Task: estimate the r2SCAN result for La3Si in Pnma.
Answer: largest spin magnetic moment in an atom-centered sphere 0.22 μ_B

Task: estimate the r2SCAN result for Mn5Ga3 in No. 65.
Answer: largest spin magnetic moment in an atom-centered sphere 3.54 μ_B

Q: What does r2SCAN give for La3Fe2Pd2Ge4 in No. 71?
A: The largest spin magnetic moment in an atom-centered sphere is 2.81 μ_B.

Task: estimate the r²SCAN+U result for Sr2LaCu3O6 in No. 123.
Answer: largest spin magnetic moment in an atom-centered sphere 0.60 μ_B

Q: What does r²SCAN+rVV10 give for Tl2MnSnTe4 in I-42m?
A: The largest spin magnetic moment in an atom-centered sphere is 4.39 μ_B.

Task: estimate the r²SCAN+U result for Ca5VO6 in No. 12.
Answer: largest spin magnetic moment in an atom-centered sphere 2.30 μ_B

Task: estimate the r2SCAN result for PuFe2Si2 in No. 12.
Answer: largest spin magnetic moment in an atom-centered sphere 4.78 μ_B

Q: What does r2SCAN give for CeRhAl4Si2 in No. 123?
A: The largest spin magnetic moment in an atom-centered sphere is 0.92 μ_B.
As measured, it has an ordered moment of 1.14 μB (for Ce, at 3.2 K, by neutron diffraction, on a powder).

Task: estimate the r²SCAN+U result for NaFe(SeO4)2 in No. 12.
Answer: largest spin magnetic moment in an atom-centered sphere 4.02 μ_B

Q: What does r²SCAN+rVV10 give for NaAg2SnF8 in No. 10?
A: The largest spin magnetic moment in an atom-centered sphere is 0.30 μ_B.

Q: What does r2SCAN give for CaCo5P3 in No. 63?
A: The largest spin magnetic moment in an atom-centered sphere is 1.14 μ_B and the energy change from the most favourable altermagnetic order to the most favourable competing order is -119 meV per magnetic atom.

Task: estimate the r2SCAN result for Ti3Sn in Cmcm.
Answer: largest spin magnetic moment in an atom-centered sphere 0.91 μ_B

Q: What does r2SCAN give for VPtGe in No. 11?
A: The largest spin magnetic moment in an atom-centered sphere is 1.46 μ_B.

Task: estimate the r2SCAN result for Mn2Au4Zn3 in No. 12.
Answer: largest spin magnetic moment in an atom-centered sphere 4.16 μ_B

Task: estimate the r²SCAN+U result for SrLaCoMnO6 in Cm.
Answer: largest spin magnetic moment in an atom-centered sphere 2.91 μ_B

Q: What does r²SCAN+U give for CaCr2HfO6 in No. 146?
A: The largest spin magnetic moment in an atom-centered sphere is 2.43 μ_B.

Task: estimate the r2SCAN result for YFe6Ge6 in No. 71.
Answer: largest spin magnetic moment in an atom-centered sphere 2.55 μ_B and energy change from the most favourable altermagnetic order to the most favourable competing order -142 meV per magnetic atom
Measurements on YFe6Ge6 (Cmcm) find an ordered moment of 1.88 μB (for Fe, 2 K, neutron powder diffraction).

Task: estimate the r2SCAN result for Sc4In in No. 139.
Answer: largest spin magnetic moment in an atom-centered sphere 0.61 μ_B

Q: What does r²SCAN+rVV10 give for BaMnSb2 in No. 139?
A: The largest spin magnetic moment in an atom-centered sphere is 4.16 μ_B.
As measured, it has an ordered moment of 3.95 μB (for Mn, at 4 K, by neutron diffraction, on a single crystal).

Task: estimate the r2SCAN result for Ti13Sn3 in No. 6.
Answer: largest spin magnetic moment in an atom-centered sphere 0.91 μ_B

Q: What does r²SCAN+U+rVV10 give for K2VBr4F2 in No. 139?
A: The largest spin magnetic moment in an atom-centered sphere is 0.74 μ_B.

Q: What does r²SCAN+U give for Mo(PO4)F in C2/m?
A: The largest spin magnetic moment in an atom-centered sphere is 1.08 μ_B.

Task: estimate the r2SCAN result for Fr2Pt3O8 in C2/m.
Answer: largest spin magnetic moment in an atom-centered sphere 0.22 μ_B

Task: estimate the r²SCAN+U result for MgFeSnO4 in No. 74.
Answer: largest spin magnetic moment in an atom-centered sphere 3.48 μ_B and energy change from the most favourable altermagnetic order to the most favourable competing order -3.0 meV per magnetic atom

Q: What does r2SCAN give for V6MoCr3 in No. 11?
A: The largest spin magnetic moment in an atom-centered sphere is 1.53 μ_B.

Q: What does r²SCAN+U give for Na2Mn(PO4)F in P21/c?
A: The largest spin magnetic moment in an atom-centered sphere is 4.26 μ_B and the energy change from the most favourable altermagnetic order to the most favourable competing order is -0.3 meV per magnetic atom.

Task: estimate the r2SCAN result for VRh2Pt in No. 123.
Answer: largest spin magnetic moment in an atom-centered sphere 0.89 μ_B

Task: estimate the r2SCAN result for Gd3MnGaS7 in No. 173.
Answer: largest spin magnetic moment in an atom-centered sphere 6.98 μ_B and energy change from the most favourable altermagnetic order to the most favourable competing order -0.5 meV per magnetic atom

Task: estimate the r2SCAN result for FeIr3 in No. 221.
Answer: largest spin magnetic moment in an atom-centered sphere 3.21 μ_B

Q: What does r2SCAN give for VCrC in No. 18?
A: The largest spin magnetic moment in an atom-centered sphere is 0.71 μ_B and the energy change from the most favourable altermagnetic order to the most favourable competing order is -1.9 meV per magnetic atom.

Q: What does r²SCAN+rVV10 give for MnTaTe2 in No. 64?
A: The largest spin magnetic moment in an atom-centered sphere is 3.29 μ_B and the energy change from the most favourable altermagnetic order to the most favourable competing order is -258 meV per magnetic atom.

Task: estimate the r2SCAN result for U3Al2Si3 in I4cm.
Answer: largest spin magnetic moment in an atom-centered sphere 2.33 μ_B, average spin splitting in the highest 1 eV of occupied states 0.036 eV, avg. spin splitting (CBM to CBM + 1 eV) 0.043 eV, maximum spin polarisation of the current 15 % and energy change from the most favourable altermagnetic order to the most favourable competing order 0.1 meV per magnetic atom